Calculated properties

formula  symmetry  system  method  remark  result  experiment
monoclinic Ag2CO3  P2_1/m  -  r²SCAN  -  effective mass of electrons 0.72 m_e  -
tetragonal La2Pt6GeB  I4mm  -  r²SCAN  -  electron occupation of the 5d subshell per lanthanum atom 2.0; mean energy of the filled lanthanum 5d states measured from the Fermi level -3.71 eV; electron occupation of the 4f subshell per lanthanum atom 0.2; mean energy of the filled lanthanum 4f states measured from the Fermi level -2.77 eV; electron occupation of the 5d subshell per platinum atom 8.9; mean energy of the filled platinum 5d states measured from the Fermi level -3.83 eV  -
monoclinic ordered Mg0.5Cd0.5Se  Cm  -  r²SCAN+rVV10  -  volume per atom 27.2 Å3/atom  -
orthorhombic Ti-Ta-Ru compound TiTa6Ru5  Cmmm  -  r²SCAN  -  calculated band gap including spin-orbit coupling 0.00 eV  -
monoclinic magnesium zirconium telluride MgZrTe3  C2/m  -  r²SCAN+rVV10  -  volumetric mass density 5.07 g cm⁻³; cohesive energy (E_coh) 3.97 eV/atom  -
rhombohedral ordered Mg0.5Hg0.5O  R-3m  -  r²SCAN+D3(BJ)  without LO-TO splitting  highest Γ-point phonon frequency 690 cm⁻¹  -
TiNb5NiPt  Pmm2  +0.75% biaxial strain in the (100) plane  HSE  -  calculated E_g 0.00 eV  -
trigonal SiP  P-3m1  (0001) biaxial strain, ε = -0.5%  HSE06+D3(BJ)  -  calculated E_g (direct) 2.706 eV  unstrained SiP (Cmc21): band gap = 1.71 eV
cubic U-V compound UV2  Fd-3m  neutral vanadium vacancy, V-rich environment, 24 atoms per supercell  GGA-PBEsol  -  formation energy -0.50 eV  -
BaSbF  P21/m  -  r²SCAN+rVV10  -  unscreened Drude plasma energy 1.54 eV; minimum unscreened plasma energy over polarizations 0.39 eV; localised surface plasmon Q factor (−ε_1/ε_2) for 633 nm light 0.45; solar absorptivity of the opaque material 56 %; T_vis of a 10 nm film 49 %; hyperbolic window width 0.00 eV  -
trigonal actinium scandium plutonium oxide AcScPuO6  P-31c  -  r²SCAN  -  minimum Pu–O interatomic distance 2.06 Å; minimum Sc–O interatomic distance 2.11 Å; minimum Ac–O interatomic distance 2.55 Å  -
monoclinic uranium vanadium chloride UVCl6  C2/m  -  r²SCAN+U+rVV10  -  hole effective mass along [101] 13 m_e  -